DFT results

According to r2SCAN meta-GGA, NaNbN2 (space group R-3m) has a calculated density of 5.02 g cm⁻³ and a cohesive energy of the solid of 5.26 eV atom⁻¹.
According to GGA-PBEsol, AuLi2Sn (space group F-43m, #216) has a calculated density of 8.208 g cm⁻³, a mean nearest-neighbour distance of 2.787 Å, a lattice parameter a of 6.437 Å and a ⟨d_NN⟩ (Au site, 8-fold coordination) of 2.787 Å. In the lab, it shows a = 6.438 Å (diffraction).
At the r2SCAN meta-GGA level, Ca5F28Li15Y (space group P4mm, #99) shows a calculated density of 3.10 g cm⁻³, an energy above the convex hull of competing phases of 25 meV/atom and a cohesive energy of the solid of 4.87 eV atom⁻¹.
At the r2SCAN+rVV10 level, Al2InKSe4 (space group I422, #97) shows a calculated density of 4.29 g cm⁻³ and a cohesive energy of the solid of 3.77 eV atom⁻¹.